Calculated properties

## beta1-Cu3Al (space group Fm-3m), -0.75% uniaxial strain along [111]
DFT-r2SCAN results
volume: 12 Å³ per atom

## Pt6CuTe (space group Fm-3m)
r2SCAN+rVV10 results
volume: 16 Å³ per atom

## InAlSb2 (space group P-4m2)
DFT-r2SCAN results
volume: 32 Å³ per atom

## Y5Rh2Sb (space group I4/mcm)
DFT-r2SCAN results
volume: 25 Å³ per atom

## Al2S2Te (space group I41md)
r2SCAN+D4 results
volume: 25 Å³ per atom

## CoNiSi2 (space group Pmc21), (001)-plane biaxial strain: +1%
DFT-PBEsol results
volume: 12 Å³ per atom

## Y2Pt3CuAl4 (space group P-4m2)
DFT-r2SCAN results
volume: 18 Å³ per atom

## CaAu2Zn6 (space group P4/mmm)
DFT-r2SCAN results
volume: 17 Å³ per atom

## Ba2Tb2Co4O11 (space group P2)
r2SCAN+U results
volume: 12 Å³ per atom
measured: Ba2Tb2Co4O11 (Pmmm): volume 11.95 Å³/atom (diffraction)

## In5NP2As2 (space group R3m)
DFT-r2SCAN results
volume: 25 Å³ per atom

## LiNbOsSi (space group F-43m)
MACE-MPA-0+D3(BJ) (machine-learned potential) results
volume: 14 Å³ per atom

## Mg2BeCl6 (space group C2/c)
r2SCAN+rVV10 results
volume: 24 Å³ per atom

## LuIn2AuO6 (space group P-1)
vdW-DF-cx results
volume: 13 Å³ per atom

## cotunnite (PbCl2) (space group Pnma)
DFT (LDA) results
volume: 24 Å³ per atom
measured: volume 25.91 Å³/atom (diffraction)

## CaLaThB3N6 (space group P-1)
r2SCAN+rVV10 results
volume: 12 Å³ per atom

## PbO (space group P63/mmc)
PET-OMat-S (machine-learned potential) results
volume: 18 Å³ per atom
measured: PbO (P4/nmm): volume 19.63 Å³/atom (78 K, diffraction)

## B31 NiSi, uniaxial strain ε = +2.25% along [010]
HISS results
volume: 12 Å³ per atom
measured: unstrained NiSi (Pnma): volume 12.10 Å³/atom (diffraction)

## Cs4RbCuSb2 (space group R-3m)
DFT-PBEsol results
volume: 42 Å³ per atom

## Sr6GaAl (space group I4/mmm)
DFT-r2SCAN results
volume: 43 Å³ per atom

## Hf2N2S (space group Immm)
r2SCAN+rVV10 results
volume: 16 Å³ per atom

## SrZrTaIr2 (space group I-4m2)
DFT-r2SCAN results
volume: 22 Å³ per atom

## Ba4In5GaSi2 (space group Imm2)
DFT-r2SCAN results
volume: 33 Å³ per atom

## RaUBr6 (space group Cc)
r2SCAN+rVV10 results
volume: 39 Å³ per atom

## K2TiSeS2 (space group Cmcm)
r2SCAN+rVV10 results
volume: 27 Å³ per atom